First-principles data

[r2SCAN shifted to the HSE06 gap] tetragonal Cs₃H₅Mg (I4/mcm): refractive index at long wavelengths = 1.69, electronic permittivity = 2.85, refractive index at 589 nm = 1.73, birefringence at long wavelengths = 0.008, birefringence at 589 nm = 0.010, Abbe number = 21
[r2SCAN shifted to the HSE06 gap] RbWSbO6 (Ima2): refractive index at long wavelengths = 1.94, electronic permittivity = 3.77, refractive index at 589 nm = 1.99, birefringence at long wavelengths = 0.031, birefringence at 589 nm = 0.041, Abbe number = 25
[r2SCAN shifted to the HSE06 gap] filled skutterudite CeFe4P12 (Im-3): refractive index at long wavelengths = 4.17, electronic permittivity = 17.4, refractive index at 589 nm = 5.40, onset of direct absorption at 1 per μm = 1.51 eV, computed onset above band gap = 0.35 eV, onset of direct absorption at 10 per μm = 1.94 eV [expt.: electronic permittivity 32 (filled skutterudite, cubic, single crystal, infrared reflectance with Kramers-Kronig analysis)]
[r2SCAN+U shifted to the HSE06 gap] triclinic MgMn₂NaO₄ (P-1): refractive index at long wavelengths = 1.93, electronic permittivity = 3.71, refractive index at 589 nm = 1.98, birefringence at long wavelengths = 0.176, birefringence at 589 nm = 0.205, Abbe number = 23
[r2SCAN shifted to the HSE06 gap] cubic B₁₂H₁₂Tl₂ (Fm-3): refractive index at long wavelengths = 1.87, electronic permittivity = 3.49, refractive index at 589 nm = 1.91, Abbe number = 30, onset of direct absorption at 1 per μm = 5.85 eV, computed onset above band gap = 0.52 eV
[r2SCAN shifted to the HSE06 gap] triclinic Hf₂N₂O (P1): refractive index at long wavelengths = 2.48, electronic permittivity = 6.17, refractive index at 589 nm = 2.58, birefringence at long wavelengths = 0.029, birefringence at 589 nm = 0.032, Abbe number = 20
[r2SCAN shifted to the HSE06 gap] Fr2RbRuF6 (Fm-3m): refractive index at long wavelengths = 1.58, electronic permittivity = 2.49, refractive index at 589 nm = 1.59, onset of direct absorption at 1 per μm = 7.11 eV, computed onset above band gap = 4.45 eV, onset of direct absorption at 10 per μm = 7.37 eV
[r2SCAN+U shifted to the HSE06 gap] ErNiO₃ perovskite (P2₁/c): refractive index at long wavelengths = 3.24, electronic permittivity = 10.5, refractive index at 589 nm = 2.36, birefringence at long wavelengths = 0.171, birefringence at 589 nm = 0.192, onset of direct absorption at 1 per μm = 1.35 eV
[r2SCAN+U shifted to the HSE06 gap] BaLa3Ni2O8 (Amm2): refractive index at long wavelengths = 2.59, electronic permittivity = 6.70, refractive index at 589 nm = 1.99, birefringence at long wavelengths = 0.576, birefringence at 589 nm = 0.429, onset of direct absorption at 1 per μm = 1.46 eV
[r2SCAN+rVV10 shifted to the HSE06 gap] monoclinic Br₂Cs₂I₄Pa (C2/m): refractive index at long wavelengths = 1.83, electronic permittivity = 3.37, refractive index at 589 nm = 1.87, birefringence at long wavelengths = 0.043, birefringence at 589 nm = 0.051, Abbe number = 32
[r2SCAN+U shifted to the HSE06 gap] Li5Ni7O12 (C2): refractive index at long wavelengths = 2.61, electronic permittivity = 6.79, refractive index at 589 nm = 3.18, birefringence at long wavelengths = 0.386, birefringence at 589 nm = 0.873, onset of direct absorption at 1 per μm = 1.94 eV
[r2SCAN+rVV10 shifted to the HSE06 gap] tetragonal Cd₂CuGaTe₄ (I-42m): refractive index at long wavelengths = 2.93, electronic permittivity = 8.61, refractive index at 589 nm = 3.46, birefringence at long wavelengths = 0.028, birefringence at 589 nm = 0.112, onset of direct absorption at 1 per μm = 1.37 eV
[r2SCAN shifted to the HSE06 gap] monoclinic Ac₂LiO₆Sb (C2/m): refractive index at long wavelengths = 1.98, electronic permittivity = 3.91, refractive index at 589 nm = 2.01, birefringence at long wavelengths = 0.023, birefringence at 589 nm = 0.024, Abbe number = 50
[r2SCAN+rVV10 shifted to the HSE06 gap] monoclinic Cs₃Er₂S₆Tb (C2/m): refractive index at long wavelengths = 2.18, electronic permittivity = 4.75, refractive index at 589 nm = 2.28, birefringence at long wavelengths = 0.053, birefringence at 589 nm = 0.066, Abbe number = 16
[r2SCAN+rVV10 shifted to the HSE06 gap] monoclinic CsSiTe₃ (Cc): refractive index at long wavelengths = 2.71, electronic permittivity = 7.37, refractive index at 589 nm = 3.45, birefringence at long wavelengths = 0.513, birefringence at 589 nm = 1.253, onset of direct absorption at 1 per μm = 1.91 eV
[r2SCAN+U shifted to the HSE06 gap] monoclinic NiO₁₆P₄V₃ (Pm): refractive index at long wavelengths = 2.00, electronic permittivity = 4.01, refractive index at 589 nm = 1.46, birefringence at long wavelengths = 0.237, birefringence at 589 nm = 1.055, onset of direct absorption at 1 per μm = 1.58 eV
[r2SCAN+rVV10 shifted to the HSE06 gap] CrSiTe3 (R-3): refractive index at long wavelengths = 3.40, electronic permittivity = 11.5, refractive index at 589 nm = 3.91, birefringence at long wavelengths = 0.450, birefringence at 589 nm = 0.673, onset of direct absorption at 1 per μm = 1.40 eV
[r2SCAN shifted to the HSE06 gap] tetragonal Nb₃O₁₀Pb₂Rb (P4/mmm): refractive index at long wavelengths = 2.22, electronic permittivity = 4.94, refractive index at 589 nm = 2.30, birefringence at long wavelengths = 0.001, birefringence at 589 nm = 0.013, onset of direct absorption at 1 per μm = 3.96 eV
[r2SCAN+rVV10 shifted to the HSE06 gap] C13H10N2O6S (P-1): refractive index at long wavelengths = 1.84, electronic permittivity = 3.38, refractive index at 589 nm = 1.91, birefringence at long wavelengths = 0.231, birefringence at 589 nm = 0.238, Abbe number = 13
[r2SCAN shifted to the HSE06 gap] monoclinic K₂P₄SnZn₃ (Cm): refractive index at long wavelengths = 2.84, electronic permittivity = 8.09, refractive index at 589 nm = 3.11, birefringence at long wavelengths = 0.311, birefringence at 589 nm = 0.364, onset of direct absorption at 1 per μm = 1.71 eV
[r2SCAN shifted to the HSE06 gap] La3BS6 (Cmc21): refractive index at long wavelengths = 2.41, electronic permittivity = 5.80, refractive index at 589 nm = 2.55, birefringence at long wavelengths = 0.066, birefringence at 589 nm = 0.089, Abbe number = 13
[r2SCAN shifted to the HSE06 gap] Sr7H12Cl2 (P-6): refractive index at long wavelengths = 1.86, electronic permittivity = 3.47, refractive index at 589 nm = 1.91, birefringence at long wavelengths = 0.019, birefringence at 589 nm = 0.025, Abbe number = 25
[r2SCAN+U shifted to the HSE06 gap] GdNi(SO4)(OH)3 (Pnma): refractive index at long wavelengths = 1.70, electronic permittivity = 2.88, refractive index at 589 nm = 1.71, birefringence at long wavelengths = 0.021, birefringence at 589 nm = 0.022, Abbe number = 68
[r2SCAN shifted to the HSE06 gap] RbNa2BN2 (I4/mmm): refractive index at long wavelengths = 1.78, electronic permittivity = 3.18, refractive index at 589 nm = 1.82, birefringence at long wavelengths = 0.178, birefringence at 589 nm = 0.194, Abbe number = 28